First-principles data

According to r2SCAN meta-GGA, dibarium ferrite (#166) has a highest magnetic moment on any atom of 3.39 μ_B, a μ_0M_s of 0.00 T and a lowest energy among non-FM spin configurations, referenced to FM of -366 meV per magnetic atom. Experimentally, BaFeO2.5 (monoclinic vacancy-ordered perovskite, P21/c) has an ordered moment of 4.2 μB (for Fe, 300 K, neutron powder diffraction).

At the r2SCAN+U level, Pb2MnWO6 (R3m) shows a highest magnetic moment on any atom of 4.12 μ_B, a μ_0M_s of 0.00 T and a lowest energy among non-FM spin configurations, referenced to FM of -7 meV per magnetic atom.

According to GGA-PBEsol, NbPdSn (#216) (remark: the magnetic order is undecided) has a highest magnetic moment on any atom of 0.30 μ_B, a μ_0M_s of 0.09 T, a magnitude of the spin polarisation of the Fermi-level density of states of 56 % and a lowest energy among non-FM spin configurations, referenced to FM of 2 meV per magnetic atom.

According to r2SCAN meta-GGA, Er2INi2 (#194) (remark: 4f moments left out) has a highest magnetic moment on any atom of 0.09 μ_B, a μ_0M_s of 0.01 T and a magnitude of the spin polarisation of the Fermi-level density of states of 23 %.

At the r2SCAN+U level, Ca4NiO5 (R-3m) shows a highest magnetic moment on any atom of 1.70 μ_B, a μ_0M_s of 0.00 T and a lowest energy among non-FM spin configurations, referenced to FM of -36 meV per magnetic atom.

At the r2SCAN meta-GGA level, Cr3Mo2Si (#194) (remark: the magnetic order is undecided) shows a highest magnetic moment on any atom of 0.26 μ_B, a μ_0M_s of 0.00 T, a magnitude of the spin polarisation of the Fermi-level density of states of 1 % and a lowest energy among non-FM spin configurations, referenced to FM of 0.0 meV per magnetic atom.

At the GGA-PBE level, Ga6Lu2Mn (#225) shows a highest magnetic moment on any atom of 2.30 μ_B, a μ_0M_s of 0.16 T, a magnitude of the spin polarisation of the Fermi-level density of states of 2 % and a lowest energy among non-FM spin configurations, referenced to FM of 103 meV per magnetic atom.

At the r2SCAN+rVV10 level, Ca5Sr4 (#164) shows a highest magnetic moment on any atom of 0.08 μ_B, a μ_0M_s of 0.03 T and a magnitude of the spin polarisation of the Fermi-level density of states of 23 %.

According to r2SCAN+U, FeB2O4 (P-1) has a highest magnetic moment on any atom of 3.48 μ_B, a μ_0M_s of 0.00 T and a lowest energy among non-FM spin configurations, referenced to FM of -14 meV per magnetic atom.

At the r2SCAN+U+rVV10 level, Ag3Cl6Fe (#146) shows a highest magnetic moment on any atom of 4.01 μ_B, a μ_0M_s of 0.00 T and a lowest energy among non-FM spin configurations, referenced to FM of -15 meV per magnetic atom.

At the HSE06 hybrid DFT level, Cd2Os2O7 (Fd-3m) shows a highest magnetic moment on any atom of 1.28 μ_B, a μ_0M_s of 0.00 T and a lowest energy among non-FM spin configurations, referenced to FM of -181 meV per magnetic atom. When it is measured, the ordered moment is 0.59 μB (for Os, by neutron diffraction).

According to PBE+U, Ac2MgVO6 (Pmna) has a highest magnetic moment on any atom of 0.76 μ_B, a μ_0M_s of 0.00 T and a lowest energy among non-FM spin configurations, referenced to FM of -36 meV per magnetic atom.

At the r2SCAN+rVV10 level, Br6Cs2FeNa (#225) shows a highest magnetic moment on any atom of 3.95 μ_B, a μ_0M_s of 0.00 T and a lowest energy among non-FM spin configurations, referenced to FM of -14 meV per magnetic atom.

According to r2SCAN meta-GGA, NiIr5Si2 (I422) has a highest magnetic moment on any atom of 0.61 μ_B, a μ_0M_s of 0.09 T, a magnitude of the spin polarisation of the Fermi-level density of states of 32 % and a lowest energy among non-FM spin configurations, referenced to FM of 17 meV per magnetic atom.

According to r2SCAN+U+rVV10, Cl5MnTl2 (#123) has a highest magnetic moment on any atom of 3.74 μ_B, a μ_0M_s of 0.00 T and a lowest energy among non-FM spin configurations, referenced to FM of -58 meV per magnetic atom.

According to r2SCAN meta-GGA, Cr8CuLi3Se16 (#115) has a highest magnetic moment on any atom of 2.86 μ_B, a μ_0M_s of 0.42 T, a magnitude of the spin polarisation of the Fermi-level density of states of 51 % and a lowest energy among non-FM spin configurations, referenced to FM of 53 meV per magnetic atom.